Calculated properties

formula  space group  case  functional  remark  result  lab value
MgAl2B28  P1  -  r²SCAN  -  band gap pressure coefficient -1.3 meV/GPa; computed volume deformation potential of the band gap a_V 0.25 eV; computed derivative of the smallest direct gap with respect to ln V -0.66 eV; hydrostatic bulk modulus 194 GPa  -
β-PbF₂  -  (3 3 1) face, F termination above Pb  r²SCAN  -  surface relaxation Δz of the outer F atoms (relative to the slab center, outward positive) -0.23 Å  -
Ni2V2O7  P21/c  (010) surface, ending in O (out of Ni2O5) over V, O, Ni2O4 (out of Ni2O5) and O, from the bulk band edges  HSE  -  E_vac − E_CBM 5.0 eV  -
Sr3ZnO4  Cmmm  -  r²SCAN  -  energy above the convex hull 192 meV atom⁻¹; cohesive energy 4.73 eV atom⁻¹; mass density 5.24 g cm⁻³  -
Se4 Sn1 Te1  P2/m  -  r2SCAN+SOC  The undoped crystal's own electrons and holes change the coefficient by 10 μV/K or more up to 10²⁰ per cm³ at 300 K, up to 10²⁰ at 600 K and up to 10²¹ at 900 K, and the second set's often at heavier doping and lower temperature too. Those values hang on the overlap, and on giving electrons and holes the same relaxation time. r2SCAN can close a real gap. HSE06 gives these bands a gap of 0.22 eV  S_undoped(300 K) 51 μV/K; S_undoped(600 K) 52 μV/K; S_undoped(900 K) 39 μV/K  -
dhcp La  -  -  SCAN  -  polycrystalline shear modulus G 11.7 GPa; E_iso 30.0 GPa; isotropic Poisson ratio ν 0.285; C11 39.4 GPa; C12 19.8 GPa; C13 11.0 GPa  shear modulus = 14.9 GPa (dhcp), Young's modulus = 37.9 GPa, Poisson's ratio = 0.288 (derived from other measured elastic data)
Ti2.5V2.5Te4  I4/m  random alloy  r²SCAN  -  heat of formation -0.6 eV atom⁻¹  -
Ba1 F1 Te1  C2/m  -  r2SCAN+rVV10  -  stiffness matrix element C44 24.9 GPa; stiffness matrix element C55 26.1 GPa; stiffness matrix element C66 20.6 GPa; stiffness matrix element C15 5.2 GPa; stiffness matrix element C25 -1.3 GPa; stiffness matrix element C35 4.7 GPa  -
Cs1 K2 O8 P2 Sc1  P3̄m1  (011̄1) face, half a layer of CsO₂ termination above K, from the bulk band edges  r²SCAN  -  E_vac − E_CBM 0.9 eV  -
Cr1 Mn1 Ta1 Ti1  F4̄3m  -  r²SCAN  -  Ti 3d electron count per atom (filled states) 2.9; normalized first moment of the occupied Ti 3d projected density of states about E_F -1.80 eV; Ta 5d electron count per atom (filled states) 4.1; normalized first moment of the occupied Ta 5d projected density of states about E_F -2.30 eV; Cr 3d electron count per atom (filled states) 5.2; normalized first moment of the occupied Cr 3d projected density of states about E_F -1.83 eV  -
chalcopyrite CdGeAs₂  I4̄2d  +1.2% shear, axes [001] and [110]  GGA-PBEsol  -  computed band-gap energy 0.0 eV  unstrained CdGeAs2 (I-42d): band gap = 0.57 eV
C₁₀H₆CrO₅  P1̄  -  r2SCAN+rVV10 shifted to the HSE06 gap  -  n(0) 1.91; electronic contribution to the dielectric constant 3.64; optical constant n at 589 nm 1.99; birefringence Δn at long wavelengths 0.094; birefringence at 589 nm 0.170; V-number 13  -